Computed values

Q: What does HSE06 give for tetragonal MgAl2SiN4 in I-42m, No. 121 (temperature: 300)?
A: The lattice thermal conductivity in its best direction at 300 K by the Boltzmann equation in HSE06 is 124.24 W/(m K), the mean lattice thermal conductivity with one isotope of each element at 300 K by the Boltzmann equation in HSE06 is 129.44 W/(m K), the share of the heat-carrying phonons' scattering that is by four-phonon collisions at 300 K by the Boltzmann equation in HSE06 is 1.8 %, the free path beyond which half of the heat is carried at 300 K by the Boltzmann equation in HSE06 is 169.3 nm, the lattice thermal conductivity along a at 300 K by the Boltzmann equation in HSE06 is 124.24 W/(m K) and the lattice thermal conductivity along b at 300 K by the Boltzmann equation in HSE06 is 124.24 W/(m K).

Task: estimate the HSE06 result for orthorhombic Cs2Pd3S4 in Fmmm, No. 69 (temperature: 300).
Answer: lattice thermal conductivity in its best direction at 300 K by the Boltzmann equation in HSE06 4.22 W/(m K), mean lattice thermal conductivity with one isotope of each element at 300 K by the Boltzmann equation in HSE06 2.88 W/(m K), share of the heat-carrying phonons' scattering that is by four-phonon collisions at 300 K by the Boltzmann equation in HSE06 19.9 %, free path beyond which half of the heat is carried at 300 K by the Boltzmann equation in HSE06 14.8 nm, lattice thermal conductivity along a at 300 K by the Boltzmann equation in HSE06 4.22 W/(m K) and lattice thermal conductivity along b at 300 K by the Boltzmann equation in HSE06 3.62 W/(m K)

Task: estimate the HSE06 result for monoclinic AgHg2InS4 in Cm, No. 8.
Answer: lattice thermal conductivity in its best direction at 300 K by the Boltzmann equation in HSE06 0.83 W/(m K) and rise in the lattice thermal conductivity in HSE06 at 300 K with one isotope of each element 0.23 %

Q: What does HSE06 give for spinel zinc gallate in Fd-3m, No. 227 (temperature: 300, grain: 10)?
A: The lattice thermal conductivity in its best direction at 300 K by the Boltzmann equation in HSE06 is 23.42 W/(m K), the mean lattice thermal conductivity with one isotope of each element at 300 K by the Boltzmann equation in HSE06 is 23.78 W/(m K), the share of the heat-carrying phonons' scattering that is by four-phonon collisions at 300 K by the Boltzmann equation in HSE06 is 3.8 %, the free path beyond which half of the heat is carried at 300 K by the Boltzmann equation in HSE06 is 182.2 nm, the lattice thermal conductivity along a at 300 K by the Boltzmann equation in HSE06 is 23.42 W/(m K) and the lattice thermal conductivity along b at 300 K by the Boltzmann equation in HSE06 is 23.42 W/(m K).
Experimentally, it has a thermal conductivity of 19.46 W/(m K) (polycrystal, 295 K).

Q: What does HSE06 give for monoclinic CaV2O6 (calcium metavanadate) in C2/m, No. 12?
A: The lattice thermal conductivity in its best direction at 300 K by the Boltzmann equation in HSE06 is 5.88 W/(m K).

Task: estimate the HSE06 result for cubic Sc4C3 in I-43d, No. 220 (temperature: 300).
Answer: lattice thermal conductivity in its best direction at 300 K by the Boltzmann equation in HSE06 11.76 W/(m K), share of the heat-carrying phonons' scattering that is by four-phonon collisions at 300 K by the Boltzmann equation in HSE06 11.0 %, free path beyond which half of the heat is carried at 300 K by the Boltzmann equation in HSE06 23.3 nm, lattice thermal conductivity along a at 300 K by the Boltzmann equation in HSE06 11.76 W/(m K), lattice thermal conductivity along b at 300 K by the Boltzmann equation in HSE06 11.76 W/(m K) and lattice thermal conductivity along c at 300 K by the Boltzmann equation in HSE06 11.76 W/(m K)

Q: What does HSE06 give for orthorhombic HfSnO4 in Pmn2_1, No. 31?
A: The lattice thermal conductivity in its best direction at 300 K by the Boltzmann equation in HSE06 is 34.01 W/(m K).

Task: estimate the HSE06 result for MgHgTe2 in R3m (temperature: 300).
Answer: lattice thermal conductivity in its best direction at 300 K by the Boltzmann equation in HSE06 2.77 W/(m K), mean lattice thermal conductivity with one isotope of each element at 300 K by the Boltzmann equation in HSE06 2.55 W/(m K), share of the heat-carrying phonons' scattering that is by four-phonon collisions at 300 K by the Boltzmann equation in HSE06 28.1 %, free path beyond which half of the heat is carried at 300 K by the Boltzmann equation in HSE06 51.8 nm, lattice thermal conductivity along a at 300 K by the Boltzmann equation in HSE06 2.77 W/(m K) and lattice thermal conductivity along b at 300 K by the Boltzmann equation in HSE06 2.77 W/(m K)